r2SCAN meta-GGA predicts that Na2ThPbSeS3 (Pm, no. 6) has a ⟨d⟩ from the Na site to its 6 NNs of 3.009 Å.

r2SCAN meta-GGA predicts that EuBN2 (R-3c, no. 167) has a J_s of 1.47 T and a spin polarization of the density of states at the Fermi level of 100 %.

r2SCAN+rVV10 with HSE06 band edges gives a Sb-site vacancy (VSb) in Ca2Sb2S5 (P21/c, no. 14) (site 4e at 0.12 0.74 0.57) a no. of unpaired e⁻ (charge +1) of 0.00, a no. of unpaired e⁻ (charge -1) of 0.00, a no. of unpaired e⁻ (charge -2) of 1 and a no. of unpaired e⁻ (charge -3) of 0.00.

HSE06 hybrid DFT predicts that MnPdTe (R3m) has a total magnetic moment per atom of 0.00 μB per atom.

r2SCAN with HSE06 band edges predicts that a Ca-on-Bi antisite (CaBi) in Ca2BiO2(AsO4) (Cmc21, no. 36) has a trap level E_t − E_v (0/−) of 1.27 eV and a trap depth E_c − E_t (0/−) of 3.26 eV.

r2SCAN+U predicts that Na2Ni5O10 (P-1, no. 2) has an E above hull of 19 meV per atom and a calculated density of 4.35 g/cm3.

r2SCAN meta-GGA gives YSe (P-6m2) a cell volume per atom of 24.6 Å³ per atom. In experiments on YSe (Fm-3m), the volume is 23.76 Å³/atom (diffraction).

r2SCAN + spin-orbit coupling predicts that FePt2Au (R-3m, no. 166) has an orbital contribution to the Fe magnetic moment with spins oriented along the c axis of 0.074 μ_B.

r2SCAN meta-GGA predicts that Na3CmO4 (Fmmm, no. 69) has a theoretical band gap with SOC of 0.12 eV.

r2SCAN meta-GGA gives CaZnGa (C2/m, no. 12) an imaginary part of the dielectric constant due to interband transitions at 3 eV of 11 and an imaginary part of the dielectric constant due to interband transitions at 5 eV of 4.9.

r2SCAN meta-GGA predicts that Zn2MoO4(SeO3) (P21) has a dimensionless Fröhlich coupling strength for electrons of 4.87, an E_b (electron polaron) of 254 meV, a Fröhlich coupling constant α for holes of 6.71 and an average ħω_LO of 49 meV.

r2SCAN meta-GGA predicts that BaBiNbO6 (P-31c, no. 163) has an E above hull of 62 meV per atom, a cohesion energy of 5.34 eV per atom, a calculated density of 5.94 g/cm3 and a ΔH_f (incl. SOC) of -2.202 eV per atom.

r2SCAN meta-GGA predicts that SrCaCu2H6 (C2/c, no. 15) has a shortest Cu–H bond length of 1.59 Å, a shortest Ca–H bond length of 2.18 Å and a shortest Sr–H bond length of 2.49 Å.

DFT-LDA predicts that Cu2GaBSe4 (I-4) has a theoretical energy band gap of 1.00 eV.

r2SCAN+rVV10 gives Na2PbSnS4 (Pmn21, no. 31) a cell volume per atom of 26.5 Å³ per atom.

DFT-LDA predicts that TaWNiAl (F-43m, no. 216) has a cell volume per atom of 14.3 Å³ per atom.

r2SCAN meta-GGA predicts that Ti5Nb (Cm, no. 8) has a formation energy per atom of 0.05 eV per atom.

mBEEF predicts that Pb3Zr2HfO9 (P3m1, no. 156) has a theoretical energy band gap of 3.63 eV.

r2SCAN+rVV10 predicts that LiCe2Br6 (C2/m) has a number of electrons in occupied 5d states per Ce atom of 1.5, a number of electrons in occupied 4f states per Ce atom of 1.4, a cerium 4f band centre (filled states only, valence band top at zero) of -0.39 eV, a number of electrons in occupied 4p states per Br atom of 5.4 and a bromine 4p band centre (filled states only, valence band top at zero) of -4.86 eV.

r2SCAN meta-GGA gives MgZn2-type KAg2 a compression modulus of 38 GPa.

r2SCAN meta-GGA gives Dy2O3 (P-3m1) (remark: 4f levels left out) an explicit (electron-phonon) part of the temperature derivative of the energy gap at room temperature of -0.55 meV/K, a band gap ZPR at fixed lattice parameters of -409 meV and a vibrational correction to the static bandgap at room temperature without lattice expansion of -487 meV.

r2SCAN meta-GGA gives the (110) surface of Cu2FeSnSe4 (I-42m) (ending in half a plane of Se over 2 Cu and, on the other side, ending in half a plane of Se over FeSnSe2) a mean specific surface energy of 0.50 J m-2 and an isotropic part of the mean tensile surface stress of 0.8 N/m.

r2SCAN meta-GGA gives TaCuGa (I4/mmm, no. 139) an average partial charge on tantalum by Bader partitioning of 0.97 e, an average partial charge on copper by Bader partitioning of -0.27 e and an average partial charge on gallium by Bader partitioning of -0.70 e.

r2SCAN + spin-orbit coupling predicts that CdZnSn2Sb4 (I-4, no. 82) (remark: The undoped crystal's own electrons and holes change the coefficient by 10 μV/K or more up to 10¹⁹ per cm³ at 300 K, up to 10¹⁹ at 600 K and up to 10²⁰ at 900 K, and the second set's often at heavier doping and lower temperature too. Those values, of which some even have their sign reversed, hang on the gap, and on giving electrons and holes the same relaxation time. r2SCAN usually makes a gap too narrow) has an intrinsic thermopower at room temperature of -91 μV/K, an intrinsic thermopower at 600 K of -94 μV/K and an intrinsic thermopower at 900 K of -87 μV/K.

r2SCAN+rVV10 gives C15H17N3O2S (P-1, no. 2) a number of electrons in occupied 2p states per C atom of 2.8, a carbon 2p band centre (filled states only, valence band top at zero) of -5.27 eV, a number of electrons in occupied 1s states per H atom of 0.6, a hydrogen 1s band centre (filled states only, valence band top at zero) of -5.80 eV, a number of electrons in occupied 2p states per O atom of 4.4 and an oxygen 2p band centre (filled states only, valence band top at zero) of -4.05 eV.

r2SCAN meta-GGA predicts that CaPdAl3 (P21/m, no. 11) has an imaginary part of the dielectric constant due to interband transitions at 0.5 eV of 76, an imaginary part of the dielectric constant due to interband transitions at 0.75 eV of 48, an imaginary part of the dielectric constant due to interband transitions at 1 eV of 36, an imaginary part of the dielectric constant due to interband transitions at 1.25 eV of 22, an imaginary part of the dielectric constant due to interband transitions at 1.5 eV of 21 and an imaginary part of the dielectric constant due to interband transitions at 2 eV of 17.

r2SCAN meta-GGA predicts that Mn4P6N12S (I-43m) has an electron density-of-states effective mass of 4.7 m₀, a N_c at room temperature of 2.6e+20 cm^-3, an E(next same-spin CB) − E(lowest CB) of 0.07 eV, a m_h* of 2.5 m₀, a hole DOS effective mass of 3.8 m₀ and an effective DOS N_v (T = 300 K) of 1.9e+20 cm^-3.

r2SCAN meta-GGA gives Sr3CaSn4O12 (Pm, no. 6) a m*_h (15° off [101]) of 2.1 m₀, a hole eff. mass (b direction) of 2.4 m₀ and a m*_h (15° off [10−1]) of 3.5 m₀.

r2SCAN with HSE06 band edges predicts that a Si-on-Cu antisite (SiCu) in Tb3CuSiSe7 (P63, no. 173) (remark: further charges may be stable; 4f levels left out) has a trap level E_t − E_v (2+/+) of 0.99 eV, a trap depth E_c − E_t (2+/+) of 1.36 eV, a trap level E_t − E_v (+/−) of 2.09 eV and a trap depth E_c − E_t (+/−) of 0.27 eV.

r2SCAN meta-GGA gives Li4PdSnO6 (C2) an elastic stiffness constant C44 of 43.5 GPa, an elastic stiffness constant C55 of 47.7 GPa, an elastic stiffness constant C66 of 73.5 GPa, an elastic stiffness constant C15 of 15.5 GPa, an elastic stiffness constant C25 of -22.0 GPa and an elastic stiffness constant C35 of -1.6 GPa.

r2SCAN meta-GGA gives BaSc2(SeO3)4 (P-1) a shear modulus μ of 22.6 GPa, a tensile modulus of 57.6 GPa, a Poisson's ratio of 0.27, a calculated density of 4.05 g/cm3, an inverse volume compressibility of 37.4 GPa and a universal anisotropic index of 2.0.

r2SCAN+U predicts that Ba2CuMgCr2F14 (C2/c, no. 15) has a depth of the opposite-spin VBM below the overall VBM of 1.51 eV and a fully spin-polarised energy range at the bottom of the conduction band of 2.52 eV.